1. ScZr<sub>2</sub>Ru (Immm, orthorhombic): r2SCAN V/N 20.4 Å³/atom
2. AuIn<sub>3</sub>As<sub>2</sub>Se<sub>2</sub> (P-4m2, tetragonal): LDA V/N 27.4 Å³/atom
3. Mg3GeN (Pm-3m): PBEsol V/N 15.2 Å³/atom
4. Fr<sub>2</sub>MnI<sub>2</sub>Cl<sub>4</sub> (I4/mmm, tetragonal), (001)-plane biaxial strain: -0.5%: HSEsol V/N 32.8 Å³/atom
5. C3H4BrN3O3Pb (Pna21): r²SCAN+rVV10 V/N 12.2 Å³/atom [expt.: volume = 12.76 Å³/atom (298 K, diffraction)]
6. AcAsO<sub>4</sub> (P2<sub>1</sub>/c, monoclinic): r2SCAN V/N 14.9 Å³/atom
7. Zr<sub>2</sub>Ga (P6<sub>3</sub>/mmc, hexagonal): r2SCAN V/N 20.0 Å³/atom [expt.: Zr2Ga (I4/mcm): volume = 20.39 Å³/atom (diffraction)]
8. NiCoTe<sub>3</sub> (I4<sub>1</sub>/amd, tetragonal): r²SCAN+rVV10 V/N 21.9 Å³/atom
9. NaGeSb (P6<sub>3</sub>mc, hexagonal): PBEsol V/N 27.4 Å³/atom
10. YPt<sub>2</sub>Ga<sub>2</sub> (P4/nmm, tetragonal): r2SCAN V/N 18.3 Å³/atom
11. CsKClI (R3m, rhombohedral): r2SCAN V/N 43.5 Å³/atom
12. Zr<sub>3</sub>CoAs<sub>2</sub> (Pnma, orthorhombic): r2SCAN V/N 18.0 Å³/atom
13. C<sub>18</sub>H<sub>42</sub>N<sub>4</sub>O<sub>4</sub> (P-1, triclinic): r²SCAN+rVV10 V/N 7.4 Å³/atom
14. MgAg<sub>3</sub>Ga (P2<sub>1</sub>/c, monoclinic): r2SCAN V/N 17.3 Å³/atom
15. Mg<sub>2</sub>Cu<sub>4</sub>Ga<sub>3</sub> (Cmce, orthorhombic): r2SCAN V/N 14.9 Å³/atom
16. MoCu<sub>3</sub> (P3, trigonal): r2SCAN V/N 12.6 Å³/atom